Formula	Space group	System	lab value	Method	Remark	Result
hexagonal ZnNi2Zr	P63/mmc, #194	-	-	phonons alone in r2SCAN, at 300 K	-	electronic mean free path ℓ at room temperature calculated with r²SCAN 6.1 nm
titanium dioxide(B)	-	-	band gap 3.0 eV (TiO2 (B), n-type)	DD-r2SCANH	-	calculated band gap 4.88 eV
cubic Ta2HgO6	Fm-3m, #225	-	-	r2SCAN	-	E_form -2.37 eV/atom
monoclinic MnLi2Cl4	C2/m, #12	-	-	HSE06	-	HSE06 band gap reduction on ferromagnetic spin alignment 0.73 eV; HSE06 energy gap of the FM spin configuration 4.57 eV
Si: silicon with 3 Si added, in charge state +2, structure 0ae9ef	-	-	-	PBEsol	-	energy referenced to the starting point 0.90 eV
YAlSi	P-6m2	compare: structure	-	BEEF-vdW	-	energy of formation ΔE_f at the BEEF-vdW level -0.601 eV/atom; Bayesian error estimate for the energy of formation (BEEF-vdW) 0.094 eV/atom; ensemble standard deviation of the energy relative to the lower-energy structure reported in its trial 32 meV per atom; proportion of the ensemble in which it is energetically favoured over the lower-lying structure from its trial report 18 %
CsCl-type MgSc	-	-	-	PET-MAD-S 1.6 (machine-learned potential)	-	bulk modulus B_0 52 GPa
cubic BiPtLi2	F-43m, #216	-	-	r2SCAN	-	E_form -0.56 eV/atom
rhombohedral ordered Hf0.2Ti0.8N	R-3m, #166	N-site C (C_N) (site 2 of 3), 1-in-20 replacement	-	SevenNet-l3i5 (machine-learned potential)	-	substitution energy E_sub 1.45 eV
hexagonal RaLiAs	P63/mmc, #194	-	-	r2SCAN+rVV10	-	ρ_calc 5.88 g/cm³; signed distance to the hull of all other phases (positive above) -38 meV per atom; crystal binding energy relative to isolated atoms 3.20 eV/atom
orthorhombic tellurium dioxide (TeO2)	Fdd2, #43	-	TeO2 (P43212): highest zone-centre phonon 786 cm⁻¹ (single crystal, 85 K, Raman scattering)	HSE06	without LO-TO splitting	highest optical phonon frequency at Γ 789 1/cm
tetragonal Al2GaInP4	I-42m, #121	-	-	r2SCAN+rVV10	-	ρ_calc 3.50 g/cm³; signed distance to the hull of all other phases (positive above) 8 meV per atom; crystal binding energy relative to isolated atoms 3.99 eV/atom
Al3S2	R32	-	-	PBEsol	-	E_form -0.10 eV/atom
rhombohedral CoNiO2	R-3m, #166	-	-	r2SCAN+U	-	ρ_calc 6.61 g/cm³; signed distance to the hull of all other phases (positive above) 2 meV per atom
WNCl2	Cmcm	no spin	-	r2SCAN+U+rVV10	-	E_form -0.55 eV/atom
trigonal TlLiGe2O6	P-31c, #163	-	-	r2SCAN	-	volume 10.3 Å³ per atom
hexagonal CoCsBr3	P63/mmc, #194	-	-	PBEsol+U, of the electrons alone, at long wavelengths	-	refractive index 1.956; n_max − n_min 0.118
HfPdAl	Pnma	-	-	r2SCAN	-	volume 17.3 Å³ per atom
WC-type TaC	P-6m2	-	-	LDA	-	DOS within ~0.2 eV of E_F 0.781 states/eV per atom; Fermi velocity averaged over the Fermi surface 3.852 10⁵ m/s
AlF3	P4132	-	-	r2SCAN	-	net magnetic moment μ 0.00 Bohr magnetons per atom
wurtzite cadmium sulphide	P63mc, #186	-	-	AM05	-	lowest zone-centre optic mode frequency (negative when imaginary) 43.97 1/cm
YScInN3	Imm2	-	-	HSE06	-	calculated band gap 2.28 eV
orthorhombic Zn2NCl	Pna21, #33	-	-	r2SCAN+rVV10	-	bulk modulus B_0 56 GPa
cubic Zn3Hf	Fm-3m, #225	-	-	LDA	without LO-TO splitting	highest optical phonon frequency at Γ 216 1/cm
orthorhombic Cu2LiBr3	Imm2, #44	-	-	HSE06	-	calculated band gap 2.94 eV
orthorhombic Ga3Y2	Cmcm, #63	-	-	r2SCAN	-	volume 22.1 Å³ per atom
InAl2N3	I-4m2	-	-	PET-OMAD-S (machine-learned potential)	-	volume 12.0 Å³ per atom
layered LCO	-	-	highest zone-centre phonon 594 cm⁻¹ (powder, Raman mapping)	PBEsol	without LO-TO splitting	highest optical phonon frequency at Γ 586 1/cm
hexagonal RuSc8	P-62m, #189	-	-	PBEsol	-	ρ_calc 3.91 g/cm³; electronic density of states at the Fermi level N(E_F) 1.11 per eV per atom
tetragonal AgLaSb2	P4/nmm, #129	-	bulk modulus 74 GPa (powder, synchrotron XRD in a diamond anvil cell)	PBEsol	-	bulk modulus B_0 71 GPa
orthorhombic lithium iron silicate (Li2FeSiO4)	I212121, #24	bands: r2scan	-	r2SCAN	-	frontier d-electron bandwidth W 2.05 eV; largest hopping integral in the frontier d bands 0.114 eV; on-site energy spread within the frontier d manifold 1.71 eV
V5Al2B4	Immm	-	-	r2SCAN	-	maximum local magnetic moment 2.19 μB; magnetization 0.00 T; absolute value of the spin polarization at E_F 0.0 %; ferromagnetic stabilization energy relative to the lowest competing magnetic order -101.1 meV per magnetic atom